Simulation summary

1. AgCd₂GaSe₄ (Cm): HSE06 computed smallest direct gap 0.67 eV, bandgap calculated with spin–orbit coupling (SOC) 0.64 eV, computed spin-orbit-corrected direct band-gap energy 0.64 eV [experimental value: AgCd2GaSe4 (phase not stated): band gap = 1.74 eV (77 K, approximate value); AgCd2GaSe4 (Pmn21): band gap = 1.7 eV (293 K, optical absorption edge)]
2. BaCu2GeS4 (P3121): r2SCAN rms vibrational amplitude of barium along a single axis at T = 298 K 0.098 angstrom, rms vibrational amplitude of copper along a single axis at T = 298 K 0.124 angstrom, rms vibrational amplitude of germanium along a single axis at T = 298 K 0.083 angstrom, rms vibrational amplitude of sulfur along a single axis at T = 298 K 0.093 angstrom
3. Cs2NaTiCl6 (Fm-3m), at 1.5 GPa: SOGGA11 spin polarization around the Fermi energy 100 %, highest spin magnetic moment among all atomic sites 0.891 μB
4. chalcopyrite CdSiAs₂, +4.5% shear strain between [110] and [001]: HSE06 minimum optical phonon frequency ω_min at the Γ point (imaginary modes negative) 52.21 cm-1
5. Cs₂KSc₃F₁₂ (R3̄m): r2SCAN electron DOS effective mass 11 m_0, effective density of states for electrons at T = 300 K 9e+20 cm^-3, energy separation to the next conduction band 0.00 eV, hole effective mass mp* 18 m_0, hole DOS effective mass 22 m_0, 300 K effective density of valence-band states NV 2.6e+21 cm^-3
6. Cd₃SnSeTe₃ (P4/mmm): PET-OMAD-S (machine-learned potential) formation energy -0.3 eV atom⁻¹
7. CaLa₂PdIn₃Ge₂ (Amm2): r2SCAN Fermi-level DOS projected onto Ge 4s orbitals (per eV per Ge atom) 0.052, Fermi-level DOS projected onto Ge 4p orbitals (per eV per Ge atom) 0.13
8. KEuAg₂Te₄ (P4mm): r2SCAN+rVV10 transport spin polarization -48 %
9. YPS₄ (I4₁/acd): r2SCAN electron eff. mass (ab plane) 2.1 m_0, me*[001] 1.5 m_0
10. RbKS (Pnma): r2SCAN+rVV10 E_hull 0.0 meV/atom, cohesive energy (E_coh) 2.88 eV atom⁻¹, density ρ 2.74 g/cm³
11. Sr₂LaMoO₆ (C2/m): r2SCAN+U largest sphere-integrated spin magnetisation 0.53 μB
12. Bi₂IrO₆ (Pc): r2SCAN density of states at the Fermi energy including spin-orbit interaction 0.17 per eV per atom
13. Y₃ScS₄ (Cmmm): r2SCAN interband part of Im ε(ω) at a photon energy of 0.5 eV 9.1, interband part of Im ε(ω) at a photon energy of 0.75 eV 3.4, interband part of Im ε(ω) at a photon energy of 1 eV 2.3, interband part of Im ε(ω) at a photon energy of 1.25 eV 2.0, interband part of Im ε(ω) at a photon energy of 1.5 eV 1.7, interband part of Im ε(ω) at a photon energy of 2 eV 1.3
14. SnGe₂Si₅ (P4̄2m), point defect Bi_{Sn}, 1 in 4: PBEsol computed HOMO-LUMO gap 0.000 eV
15. CuMnSb₂Se₅ (Cmc2₁): r2SCAN+rVV10 volume 24 Å3/atom
16. AlB2-type ErSi₂: AM05 formation energy -0.6 eV atom⁻¹
17. RbCa(CO₃)F (P6̄2m): r2SCAN shifted to the HSE06 gap refractive index for 589 nm light polarised normal to the c axis 1.58, nc(589 nm) 1.48
18. Tl₂MgCl₈ (C2/m): HSE06 computed Eg 3.0 eV
19. CuSn₃As₅ (P2₁/m): r2SCAN+rVV10 volume 27 Å3/atom
20. I41/a SrMoO4(101) on P21/m HfS3(001): r2SCAN+rVV10 separation work 0.31 J/m2, minimum interfacial distance 3.01 angstrom, interface dipole potential -0.11 eV
21. Zr4NiGa (I422): r2SCAN formation energy -0.4 eV atom⁻¹
22. Ba₂LaSbO₆ (R3̄), point defect K_{Ba}: r2SCAN with HSE06 band edges E_ZPL (electron capture, initial charge 0) 4.97 eV, relaxation energy for electron capture in charge state 0 1.32 eV, mean energy of the phonons coupled to electron capture by a center of charge 0 52 meV, lower-bound Huang-Rhys factor for capture of an electron by the defect with charge 0 25.4, classical barrier for nonradiative electron capture in the 0 charge state 2.52 eV, vertical emission energy for radiative electron capture by the 0 state 3.65 eV
23. Ba₃GaO₅ (I4/mcm): r2SCAN plasma frequency ωp 1.30 eV, RMS Fermi velocity 1.35 ×10⁵ m/s, ρλ 44.5 ×10⁻¹⁶ Ω m², minimum unscreened plasma frequency 0.80 eV, highest plasma frequency ωp in any direction 1.49 eV, resistivity × MFP along the best axis 36.9 ×10⁻¹⁶ Ω m²
24. LiTl3Zr3S8 (R-3m): r2SCAN computed Eg 1.0 eV